{"compound": "NaPO3", "space_group": "P-1", "method": "DFT-r2SCAN", "electron effective mass [electron masses]": 0.54}
{"compound": "SrMgRh", "space_group": "P-62m", "method": "DFT-r2SCAN", "width of hyperbolic range [eV]": 0.00, "mean interband ε2 from 800 to 2500 nm": 41}
{"compound": "Fe2PtAgNi4", "space_group": "P4/mmm", "method": "PBEsol+DMFT", "largest lasting moment of a d shell in the paramagnet [μB]": 2.710, "largest instantaneous moment of a d shell [μB]": 2.861}
{"compound": "SnFe6Y12", "space_group": "Im-3", "method": "DFT-r2SCAN", "shear modulus [GPa]": 26.6, "Young's modulus [GPa]": 68.6, "Poisson ratio": 0.29, "density [g/cm³]": 5.31, "hydrostatic bulk modulus [GPa]": 55.0, "universal anisotropy index": 0.10}
{"compound": "Sc2SeTe2", "space_group": "R-3m", "system": "under biaxial strain of +2.4% in the (0001) plane", "method": "DFT (LDA)", "calculated smallest direct gap [eV]": 0.872}
{"compound": "NaCl3", "space_group": "R-3m", "method": "DSH", "calculated smallest direct gap [eV]": 5.546}
{"compound": "AgMg2InS4", "space_group": "I-42m", "system": "cerium-on-silver substitution", "method": "r²SCAN with HSE06 band edges", "remark": "further charges may be stable", "transition level above valence band (+2/+1) [eV]": 2.18, "transition level below conduction band (+2/+1) [eV]": 0.63}
{"compound": "triclinic MoZnO4", "system": "Ag interstitial (Ag_{i})", "method": "r²SCAN, against HSE06's band edges", "defect's donor level, below the conduction-band bottom [eV]": 0.78, "defect's acceptor level, above the valence-band top [eV]": 4.79, "defect's deepest level, from the nearer band edge [eV]": 0.92}
{"compound": "Zr3As2", "space_group": "Pnma", "method": "DFT-r2SCAN", "colour CIELAB (L*)": 73, "colour CIELAB (a*)": 3, "colour CIELAB (b*)": 4, "colour CIELAB (C*)": 5}
{"compound": "Ba3ScCO3F7", "space_group": "Cmcm", "method": "DFT-r2SCAN", "nearest neighbours (C–O) [Å]": 1.26, "nearest neighbours (Sc–F) [Å]": 2.06, "nearest neighbours (Ba–F) [Å]": 2.57}
{"compound": "Pt2Pd4Ni", "space_group": "Cmmm", "method": "DFT-r2SCAN", "states at Fermi level with spin-orbit coupling [per eV per atom]": 1.05}
{"compound": "urusovite CuAlO5As", "method": "DFT-r2SCAN", "vibrational free energy (50 K) [meV/atom]": 80, "vibrational free energy (100 K) [meV/atom]": 79, "vibrational free energy (200 K) [meV/atom]": 71, "vibrational free energy (298 K) [meV/atom]": 56, "vibrational free energy (600 K) [meV/atom]": -23, "vibrational free energy (1000 K) [meV/atom]": -180}
{"compound": "PdSr2Si3", "space_group": "Fmmm", "method": "DFT-r2SCAN", "interband ε2 (0.5 eV)": 46, "interband ε2 (0.75 eV)": 25, "interband ε2 (1 eV)": 11, "interband ε2 (1.25 eV)": 8.6, "interband ε2 (1.5 eV)": 12, "interband ε2 (2 eV)": 9.5}
{"compound": "VNb2CN2", "space_group": "Cm", "method": "DFT-PBEsol", "remark": "without LO-TO splitting", "highest zone-center phonon [cm⁻¹]": 672}
{"compound": "Sn3Ba2O8", "space_group": "C2/m", "system": "Ba vacancy (V_{Ba})", "method": "DFT-HSE06", "transition level above valence band (-1/-2) [eV]": 1.38, "transition level below conduction band (-1/-2) [eV]": 2.49}
{"compound": "Sn4Ru6Pd", "space_group": "P3m1", "system": "at p = 6 GPa", "method": "MACE-MPA-0 (machine-learned potential)", "volume [Å³ per atom]": 17}
{"compound": "SnBeAsP", "space_group": "I2_12_12_1", "system": "As-on-P antisite (As_{P}), under the most favorable growth conditions for the defect", "method": "r²SCAN with HSE06 band edges", "formation energy with Fermi level in mid gap [eV]": 0.01}
{"compound": "URb2O4", "space_group": "I4/mmm", "method": "DFT-HSE06", "magnetic moment [μB per atom]": 0.0}
{"compound": "ZnGaInO4", "space_group": "P2/m", "system": "Sn at the In position paired with a Ga vacancy (Sn_{In}–V_{Ga}), ordered alloy phase", "method": "DFT-HSE06", "net spin moment (charge -1) [μB]": 1, "net spin moment (charge -2) [μB]": 0}
{"compound": "SrZnO2", "space_group": "Pnma", "system": "interstitial O, in the growth that favours it most", "method": "r²SCAN with HSE06 band edges", "formation energy with Fermi level in mid gap [eV]": 1.76}
{"compound": "chalcopyrite CuInSe2", "space_group": "I-42d", "method": "LAK", "longitudinal speed of sound [km/s]": 4.02, "transverse speed of sound [km/s]": 2.09, "Debye temperature [K]": 233, "measured": "longitudinal speed of sound 3.77 km/s (diamond-like, literature experiment), transverse speed of sound 2.1 km/s (diamond-like, literature experiment), Debye temperature 218 K (chalcopyrite)"}
{"compound": "Zr3P (110) surface", "space_group": "P4_2/n", "system": "terminated by 2 Zr over ZrP", "method": "DFT-r2SCAN", "work function [eV]": 3.1}
{"compound": "MgAlO5P", "space_group": "P2_1/c", "method": "r²SCAN shifted to the HSE06 gap", "refractive index at long wavelengths": 1.55, "electronic permittivity": 2.39, "refractive index at 589 nm": 1.56, "birefringence at long wavelengths": 0.004, "birefringence at 589 nm": 0.005, "Abbe number": 84}
{"compound": "GaFe2La2", "space_group": "Immm", "method": "DFT-r2SCAN", "plasma frequency [eV]": 1.89, "rms Fermi velocity [×10⁵ m/s]": 2.04, "resistivity times mean free path [×10⁻¹⁶ Ω m²]": 30.6, "lowest plasma frequency [eV]": 1.66, "highest plasma frequency [eV]": 2.14, "resistivity times mean free path along best axis [×10⁻¹⁶ Ω m²]": 24.3}